GaRuV (space group I4mm) by PBEsol → mean atomic volume 13 Å^3/atom
CrPSe4 (space group C2/m) by r2SCAN+rVV10 → K0 30 GPa
2H-copper indium oxide, Mg at the Cu position (MgCu) by HSE06 → charge-state transition level (+/0) referenced to the VBM 1.58 eV, charge-state transition level (+/0) under the CBM 0.10 eV
LaTe(100)/ScN(100) by r2SCAN+rVV10 (remark: this method failed a lab check: work of separation) → work per unit area to separate the interface into two free surfaces 0.93 J/m2
K6Br5F (space group C2/m) by r2SCAN+rVV10 → formation energy per atom -2.1 eV atom⁻¹
a-Sb43Te57 by r2SCAN+rVV10 (remark: a learned potential made the glass) → harmonic vibrational heat capacity per unit mass at 100 K 0.169 kJ/(kg K), harmonic vibrational heat capacity per unit mass at 150 K 0.185 kJ/(kg K), harmonic vibrational heat capacity per unit mass at 200 K 0.191 kJ/(kg K), harmonic vibrational heat capacity per unit mass at 250 K 0.194 kJ/(kg K), harmonic vibrational heat capacity per unit mass at room temperature 0.195 kJ/(kg K), harmonic vibrational heat capacity per unit mass at 400 K 0.197 kJ/(kg K)
Ga4Pt7La3 (space group C2/m) by r²SCAN → formation energy per atom -1.1 eV atom⁻¹
Pd2RhMg3 (space group P4/mmm) by r²SCAN → DOS at EF 0.27 per eV per atom
InRh2Fe (space group P4/mmm), at 9 GPa by HSE06 → calculated band gap 0.0 eV
In2SrBa (space group P4/mmm) by r²SCAN (remark: metallic, and in good metals electrons carry most of the heat) → bulk/shear modulus ratio 1.59, longitudinal speed of sound 3.14 km/s, sound velocity vT (shear mode) 1.84 km/s, mean acoustic wave velocity 2.04 km/s, Debye temperature 184 K, minimal lattice thermal conductivity (k_min) 0.35 W/m·K
InAgIrLa2 (space group P21/m) by r²SCAN → real part of the dielectric function at 633 nm 0.59, Im(ε) at 633 nm 16
CsOsBr6 (space group R-3m), at 1 GPa by HSE06 → magnetic moment per atom 0.4 μ_B/atom
ZnMgC2N4 (space group I212121) by r²SCAN → conduction-band effective mass 0.76 mₑ
Ca2CuAs2O8 (space group C2/m) by r2SCAN+U → calculated band gap 2.5 eV
Ga2AsP(112) [zincblende (110)] on top of CuAlSe2(110), fit 2 by r2SCAN+rVV10 with dielectric-dependent hybrid r2SCAN band edges (remark: not checked against measurements) → valence band lineup (Ga2AsP measured from CuAlSe2) 0.45 eV, conduction band lineup (Ga2AsP measured from CuAlSe2) -0.27 eV
SnPd5Zr (space group P4/mmm) by r²SCAN → C11 209 GPa, C12 119 GPa, C13 136 GPa, C33 187 GPa, C44 76.8 GPa, C66 70.7 GPa
lanthanum heptatantalate (LaTa7O19) (space group P-6c2) by r²SCAN → EST (electron) 0.18 eV, separation between the self-trapped electron level and the bottom of the conduction band 0.54 eV, energy level below the CBM of an electron self-trapped on Ta 0.54 eV
MnNbRb2F6 (space group Fm-3m) by PBEsol → shear modulus (VRH average) 14.33 GPa, polycrystalline Young's modulus (Hill) 40.25 GPa, stiffness matrix element C11 120.8 GPa, stiffness matrix element C12 44.56 GPa, stiffness matrix element C44 6.39 GPa, highest spin moment of any atom 4.203 μ_B
Ca0.5Pb0.5SnO3/La0.5Y0.5GaO3, pseudomorphic on SrTiO3(001) by a dielectric-dependent hybrid with spin–orbit coupling → valence band lineup (Ca0.5Pb0.5SnO3 measured from La0.5Y0.5GaO3) 1.154 eV, calculated band gap Eg of Ca0.5Pb0.5SnO3 3.514 eV, calculated band gap Eg of La0.5Y0.5GaO3 5.928 eV
Sb2SeS2 (space group R-3m) by HSE06 → calculated band gap 0.9 eV [expt.: Sb2SeS2 (alloy, Pnma): band gap = 1.42 eV (film, optical transmission)]
NbScSnBaO6 (space group R3m) by HSE06 → calculated minimum direct energy gap 3.320 eV
CS2 (space group P42/mnm), at 0.5 GPa by PET-OMAD-S+D3(BJ) (machine-learned potential) → shear modulus (VRH average) 4.14 GPa, polycrystalline Young's modulus (Hill) 10.92 GPa, stiffness matrix element C11 11.49 GPa, stiffness matrix element C12 8.01 GPa, stiffness matrix element C13 9.10 GPa, stiffness matrix element C33 18.98 GPa
Y4PI5 (space group C2/m) by r2SCAN+rVV10 → ε2 at 0.5 eV excluding the intraband (Drude) term 13, ε2 at 0.75 eV excluding the intraband (Drude) term 8.0, ε2 at 1 eV excluding the intraband (Drude) term 3.4, ε2 at 1.25 eV excluding the intraband (Drude) term 3.2, ε2 at 1.5 eV excluding the intraband (Drude) term 6.9, ε2 at 2 eV excluding the intraband (Drude) term 8.4
La2Cu4ZnGa3 (space group P-4m2) by r²SCAN → electric field gradient Vzz at La 5.65 ×10²¹ V/m², EFG asymmetry (La) 0.50, size of the La NMR quadrupolar coupling CQ 28.1 MHz, highest La NQR frequency 5.87 MHz, electric field gradient Vzz at Zn 2.21 ×10²¹ V/m², EFG asymmetry (Zn) 0.00
Bi2InBaCs2 (space group Pmc21) by r2SCAN+rVV10 → formation energy per atom -0.7 eV atom⁻¹
dolomite calcium magnesium carbonate, La at the Ca position (LaCa) by r2SCAN with HSE06 band edges → zero-phonon line for hole capture in charge state 0 5.57 eV, structural relaxation energy after a defect of charge 0 captures a hole 2.20 eV, mean energy of the phonons coupled to hole capture by a centre of charge 0 98 meV, classical barrier for nonradiative hole capture in charge state 0 1.29 eV, photoluminescence peak energy for radiative recombination of a valence-band hole with the defect in charge state 0 3.37 eV, spectral width of the emission at room temperature (h⁺ capture, initial q = 0) 1.12 eV
NiCuS2 (space group P-4m2) by r²SCAN → TCW -325 K
AlIn2 (space group I4/mcm) by HSE06 → calculated band gap 0.0 eV
AlInSb2 (space group I-42d), (110) face, top layer Sb, then InAl by r2SCAN+rVV10 → unoccupied surface-state position below the conduction band edge 0.13 eV, average surface stress (fxx + fyy)/2 (positive in tension) 0.5 N/m
In5Ni2Sc4 (space group P2/m) by r²SCAN → electric field gradient Vzz at Ni 5.73 ×10²¹ V/m², EFG asymmetry (Ni) 0.51, size of the Ni NMR quadrupolar coupling CQ 22.5 MHz, highest Ni NQR frequency 11.7 MHz
MgCs2S2 (space group Ibam) by HSE06 → calculated band gap 3.9 eV
RuNi3La2Sb4 (space group P-4m2) by r²SCAN → total DOS at the Fermi energy calculated with SOC 0.46 per eV per atom